Computed values

ferroelectric CsH2AsO4 | the RPA on the volume (on r2SCAN's orbitals) | volume by the RPA: 16.18 Å³ per atom; vs expt.: volume 15.72 Å³/atom (diffraction)